TiTa2Ge2 (space group No. 127), (100)-oriented surface, d_slab = 6.7 Å | PBEsol+DMFT | electronic heat capacity coefficient γ 12.000 mJ/(mol K²)
BaMg2P2 (space group Fddd) | PET-OMAD-S (machine-learned potential) | lowest optical phonon at the zone centre (negative if imaginary) 49.88 cm⁻¹ | mean linear thermal expansion coefficient at 300 K 13.82 10⁻⁶/K | mean Grüneisen parameter at 300 K 1.368 | heat capacity at constant pressure at 300 K 115.55 J/(mol K) | entropy at 298.15 K 157.55 J/(mol K)
K6O3Cl (space group No. 11) | r2SCAN+rVV10 | energy above hull 62 meV/atom | cohesive energy 2.91 eV/atom | states at Fermi level 0.63 per eV per atom | unenhanced Sommerfeld coefficient 14.8 mJ/(mol K²) | density 2.29 g/cm³
Rb3Tl2PaO6 (space group P-3m1) | r²SCAN | energy above hull 109 meV/atom | cohesive energy 4.42 eV/atom | states at Fermi level 0.16 per eV per atom | unenhanced Sommerfeld coefficient 4.6 mJ/(mol K²) | density 6.45 g/cm³ | formation energy with spin-orbit coupling -1.940 eV/atom
strontium oxide (SrO) (space group No. 194), initialized in the wurtzite phase | PET-OMAD-S (machine-learned potential) | lowest optical phonon at the zone centre (negative if imaginary) 121.5 cm⁻¹ | mean linear thermal expansion coefficient at 300 K 9.092 10⁻⁶/K | thermal expansion coefficient across the c axis at 300 K 7.088 10⁻⁶/K | thermal expansion coefficient along the c axis at 300 K 13.10 10⁻⁶/K | mean Grüneisen parameter at 300 K 1.081 | heat capacity at constant pressure at 300 K 44.82 J/(mol K); vs measured: SrO (Fm-3m): linear thermal expansion coefficient 13.3 10⁻⁶/K (273 to 1473 K), heat capacity 45.4 J/(mol K) (300 K); SrO (NaCl type, Fm-3m): linear thermal expansion coefficient 13.7 10⁻⁶/K (mean coefficient on heating, labelled alpha-1000); SrO (cubic, Fm-3m): linear thermal expansion coefficient 13.5 10⁻⁶/K (293 to 923 K); SrO (rock salt, Fm-3m): Grüneisen parameter 1.733 (296 K, thermodynamic, from expansion, bulk modulus and heat capacity)
WMoGe2Si2 (space group No. 123) | PBEsol+DMFT | electronic heat capacity coefficient γ 1.362 mJ/(mol K²)
LaScSe3 (space group Pnma) | r2SCAN, quasi-harmonic to first order, at constant pressure, with the electrons' part, if any | heat capacity at constant pressure at 300 K by r2SCAN 121.5 J/(mol K)
V3CP (space group No. 63), -1% biaxial strain parallel to (001) | PBEsol+DMFT | electronic heat capacity coefficient γ 10.765 mJ/(mol K²)
Ta5Ru (space group P4/mmm), (110) surface, 4.5 Å film | PBEsol+DMFT | electronic heat capacity coefficient γ 15.432 mJ/(mol K²)
Sc2VB6 (space group No. 191) | r²SCAN | energy above hull 12 meV/atom | cohesive energy 6.42 eV/atom | states at Fermi level 0.17 per eV per atom | unenhanced Sommerfeld coefficient 3.51 mJ/(mol K²) | density 4.11 g/cm³
FeRu4Zn2Ge (space group P4/mmm) | r²SCAN | energy above hull 101 meV/atom | cohesive energy 4.66 eV/atom | states at Fermi level 0.90 per eV per atom | unenhanced Sommerfeld coefficient 16.96 mJ/(mol K²) | density 10.46 g/cm³
NiSbSe4 (space group C2/m), at 0.5 GPa | PBEsol+DMFT | electronic heat capacity coefficient γ 11.244 mJ/(mol K²)
Lu2PtO5 (space group No. 156) | PET-MAD, harmonic, at constant volume, on a structure that the potential relaxed and DFT didn't | harmonic heat capacity at 298 K by a learned potential 155.2 J/(mol K)
Li3Au (space group Fm-3m) | r²SCAN | energy above hull 0.0 meV/atom | cohesive energy 2.43 eV/atom | states at Fermi level 0.30 per eV per atom | unenhanced Sommerfeld coefficient 2.84 mJ/(mol K²) | density 5.91 g/cm³ | formation energy with spin-orbit coupling -0.397 eV/atom
Rh2NiGe (space group No. 225), (110)-oriented surface, d_slab = 6.2 Å | PBEsol+DMFT | electronic heat capacity coefficient γ 17.288 mJ/(mol K²)
Pd5ZnBi (space group P4/mmm), +1% biaxial strain in the (001) plane | PBEsol+DMFT | electronic heat capacity coefficient γ 4.697 mJ/(mol K²)